CaMg8Ga4 [I4/mmm] by r2SCAN meta-GGA -> elastic constant C11 92.0 GPa, elastic constant C12 25.0 GPa, elastic constant C13 25.7 GPa, elastic constant C33 88.0 GPa, elastic constant C44 18.7 GPa, elastic constant C66 34.5 GPa
Pr2Ni2Sn [Immm] by r2SCAN meta-GGA -> Pr 5d orbital occupancy per atom 2.3, EF-referenced center of mass of the occupied Pr 5d partial DOS -2.16 eV, Ni 3d orbital occupancy per atom 8.9, EF-referenced center of mass of the occupied Ni 3d partial DOS -1.73 eV, Sn 5s orbital occupancy per atom 1.4, EF-referenced center of mass of the occupied Sn 5s partial DOS -7.82 eV
Ni4IrPt5 [P4/mmm] by r2SCAN meta-GGA -> real permittivity ε′ at 633 nm -19, dielectric loss factor ε″ at 633 nm wavelength 24
Sr2Cu6P3 [P-62m] by r2SCAN meta-GGA -> worst-axis ρ0λ 234 ×10⁻¹⁶ Ω m²
BiOCl(001) grown on BiOI(001) by r2SCAN+rVV10 with HSE06 band edges -> valence-band edge of BiOCl above that of BiOI -1.02 eV, conduction-band edge of BiOCl above that of BiOI 0.327 eV
Hg2In2ClF [Pmc2_1] by r2SCAN+rVV10 -> absorptive part of the interband relative permittivity at 0.5 eV 0.71, absorptive part of the interband relative permittivity at 0.75 eV 6.2, absorptive part of the interband relative permittivity at 1 eV 8.9, absorptive part of the interband relative permittivity at 1.25 eV 10, absorptive part of the interband relative permittivity at 1.5 eV 12, absorptive part of the interband relative permittivity at 2 eV 17
HgBeTe2 [I-42d] by r2SCAN meta-GGA -> modulus of rigidity (G) 25 GPa, tensile modulus 64 GPa
amorphous Ge22As19Se31Te28 by r2SCAN+rVV10 (remark: a learned potential made the glass; this method failed its lab check; its conductivities tend to be low) -> thermal conductivity (Allen-Feldman, 100 K) 0.124 W m-1 K-1, thermal conductivity (Allen-Feldman, 150 K) 0.130 W m-1 K-1, thermal conductivity (Allen-Feldman, 200 K) 0.132 W m-1 K-1, thermal conductivity (Allen-Feldman, 250 K) 0.133 W m-1 K-1, thermal conductivity (Allen-Feldman, 400 K) 0.135 W m-1 K-1, thermal conductivity (Allen-Feldman, 500 K) 0.135 W m-1 K-1
AuSn2P [R-3m] by r2SCAN meta-GGA -> P 3p orbital occupancy per atom 3.6, EF-referenced center of mass of the occupied P 3p partial DOS -3.52 eV
AgCuHgSnTe4 [I-4], 300 K by r2SCAN+rVV10 -> frequency at which the normalised accumulated lattice thermal conductivity for 100 nm crystallites reaches 50% 25 cm^-1, frequency at which the normalised accumulated lattice thermal conductivity for 100 nm crystallites reaches 90% 71 cm^-1
In0.3125Ga0.6875As/Al0.75Ga0.25As0.6875Sb0.3125 on GaAs(001) by HSE06 + SOC -> conduction-band edge of Al0.75Ga0.25As0.6875Sb0.3125 above that of In0.3125Ga0.6875As 0.490 eV, valence-band edge of In0.3125Ga0.6875As above that of Al0.75Ga0.25As0.6875Sb0.3125 -0.0286 eV, calculated band gap of In0.3125Ga0.6875As 0.878 eV, calculated band gap of Al0.75Ga0.25As0.6875Sb0.3125 1.34 eV
LaWN3 [P4mm] by r2SCAN meta-GGA -> absorptive part of the interband relative permittivity at 0.5 eV 3.1, absorptive part of the interband relative permittivity at 0.75 eV 3.9, absorptive part of the interband relative permittivity at 1 eV 4.7, absorptive part of the interband relative permittivity at 1.25 eV 4.7, absorptive part of the interband relative permittivity at 1.5 eV 3.8, absorptive part of the interband relative permittivity at 2 eV 2.8
Ca2Pd6Sb3 [P-62m] by r2SCAN meta-GGA -> plasma frequency 3.00 eV, √⟨v_F²⟩ 5.22 ×10⁵ m/s, ρ0λ product 30.6 ×10⁻¹⁶ Ω m², smallest principal plasma frequency 2.79 eV, plasma frequency along the direction where it is highest 3.37 eV, best-axis ρλ 22.0 ×10⁻¹⁶ Ω m²
Mg2IrAl3 [R-3m] by r2SCAN meta-GGA -> magnitude of the Al quadrupole coupling constant 10.4 MHz, Al NQR frequency ν_NQR (highest line) 2.86 MHz
SrCl2(111) on a Fe2O3(0001) substrate by r2SCAN+rVV10 -> work of separation 0.973 J/m², minimum atom–atom distance between film and substrate 2.24 angstrom, interfacial dipole 2.02 eV
orthorhombic perovskite-structured YAlO3(001)/TiAl(101) interface by r2SCAN+rVV10 -> vertical distance across the interface 1.71 angstrom
CuCrTiS4 [Imma] by HSE06 hybrid DFT -> calculated minimum vertical gap between the valence and conduction bands 0.27 eV
Cu2FeCrO4 [P-3m1] by r2SCAN + SOC -> Cu orbital magnetic moment (spin quantization axis along c) 0.003 μ_B, Fe orbital magnetic moment (spin quantization axis along c) 0.019 μ_B, Cr orbital magnetic moment (spin quantization axis along c) -0.024 μ_B, m_orb(Cu) for M ∥ a 0.005 μ_B, m_orb(Fe) for M ∥ a 0.014 μ_B, m_orb(Cr) for M ∥ a -0.024 μ_B
RaPuCl6 [R-3] by r2SCAN+U -> on-site magnetic moment m_Pu 3.87 μ_B
MnFe2Zn6 [C2/m] by r2SCAN meta-GGA -> Mn 3d orbital occupancy per atom 5.8, EF-referenced center of mass of the occupied Mn 3d partial DOS -2.66 eV, Fe 3d orbital occupancy per atom 6.9, EF-referenced center of mass of the occupied Fe 3d partial DOS -2.37 eV, Zn 3d orbital occupancy per atom 10, EF-referenced center of mass of the occupied Zn 3d partial DOS -7.79 eV
rock-salt NaF [Fm-3m], at 300 K by r2SCAN meta-GGA -> phonon thermal conductivity (κph) 19 W m-1 K-1, isotopically pure κph 19 W m-1 K-1, lattice thermal conductivity at a grain size of 100 nm 15 W m-1 K-1, thermal diffusivity of the lattice 6.3 mm²/s, constant-volume heat capacity 3.06 MJ/(m³ K), heat-capacity-weighted anharmonic phonon linewidth as a percentage of frequency 2.2 [measured: thermal conductivity = 18.4 W/(m K) (300 K)]
Nb8Ru [I4/mmm] by r2SCAN meta-GGA -> spectral reflectance R(λ) at 450 nm 60 %, spectral reflectance R(λ) at 550 nm 64 %, spectral reflectance R(λ) at 633 nm 64 %, spectral reflectance R(λ) at 650 nm 64 %
Ag2Al2Se3S [C2], Se on Al's site by r2SCAN with HSE06 band edges -> ε(2-/3-) − Ev 2.38 eV, Ec − ε(2-/3-) 0.12 eV
WFe4Ni [F-43m] by r2SCAN meta-GGA -> modulus of rigidity (G) 104 GPa, tensile modulus 254 GPa, ν 0.22, ρ 10.8 g cm⁻³, inverse volume compressibility 154 GPa, universal anisotropy index A^U 0.37